We ran DFT-r2SCAN on FeSiSe (space group Pmn2₁, #31) (remark: without LO-TO splitting) and found that its top zone-centre optical mode is 423 1/cm.

When KBS₃ (space group Cc, #9) is calculated with DFT-r2SCAN, the crystal density is 2.16 g/cm3, the energy relative to competing phases is 13 meV atom⁻¹ and the cohesive energy is 4.00 eV atom⁻¹.

We ran DFT-r2SCAN on Li₃BiBr₆ (space group P31m, #157) and found that its net spin moment is 0.00 Bohr magnetons per atom.

When Al₂PAs (space group P3m1, #156) (-1.2% biaxial strain in the (11-20) plane) is calculated with DFT-PBEsol (remark: without LO-TO splitting), the top zone-centre optical mode is 423 1/cm.

We ran PET-OMAD-S (machine-learned potential) on fluorite-type PtAl₂ (space group Fm3̄m, #225) and found that its mean atomic volume is 17.1 Å³ per atom. In experiments on it, the volume is 17.20 Å³/atom (diffraction).

When rutile MgF₂ (at 4 GPa) is calculated with DFT-PBE, the mean atomic volume is 11.2 Å³ per atom. Measurements on MgF2 (P42/mnm) at ambient pressure find a volume of 10.87 Å³/atom (diffraction).

We ran AM05 on GaN (at 12 GPa) and found that its mean atomic volume is 10.7 Å³ per atom. Experimentally, GaN (P63mc) at ambient pressure has a volume of 11.52 Å³/atom (diffraction).

We ran r2SCAN+U on Mg2NiFeO4 (space group Imma) and found that its crystal density is 4.96 g/cm3 and its energy relative to competing phases is 47 meV atom⁻¹.

When Co₅O₈ (space group F4̄3m, #216) is calculated with DFT-PBE, the maximum local moment m_max is 2.39 μ_B, the magnetisation μ_0M is 0.45 T, the magnitude of the spin polarisation P at the Fermi energy is 99 % and the energy advantage of parallel spin alignment over the best alternative arrangement is 75 meV per magnetic atom.

We ran DFT-PBEsol on B2 MgAg (space group Pm-3m) (+4.5% biaxial strain in the (001) plane) (remark: doubtful: the k-mesh, or the interpolation on it, may be too coarse) and found that its mean atomic volume is 18.4 Å³ per atom. Experimentally, unstrained MgAg (Pm-3m) has a volume of 18.16 Å³/atom (diffraction).

When NaTa₂O₅ (space group Cmmm, #65) is calculated with r2SCAN+rVV10, the net spin moment is 0.00 Bohr magnetons per atom.

We ran DFT-r2SCAN on Na₂MgSnGe₄ (space group I4̄2d, #122) and found that its crystal density is 4.20 g/cm3, its energy relative to competing phases is 38 meV atom⁻¹ and its cohesive energy is 2.98 eV atom⁻¹.

We ran PBE+D3(BJ) on an ultrathin sheet of ZnSiCS (space group R3m, #160) (3 layers) and found that its energy of cleavage is 0.51 J/m².

We ran r2SCAN+rVV10 on Ho₂CuSb₄ (space group C2/m, #12) and found that its mean atomic volume is 24.3 Å³ per atom.

We ran HSE06@PBE on cristobalite-type BPO₄ (+3% biaxial strain in the (100) plane, other dimensions held) and found that its calculated E_gap is 9.02 eV.

We ran VASP (PBEsol with hybrid band edges) on zinc-doped InAs with a dopant concentration of 10^19.39 cm⁻³, grown at 900 °C and anion share 0.53 and found that its log10 of the hole concentration in cm⁻³ is 19.28, its compensating charge density (log10 of the value in cm⁻³) is 18.5, its log₁₀(solubility/cm⁻³) is 21.14 and its supersaturation of the dopant is -0.338 eV.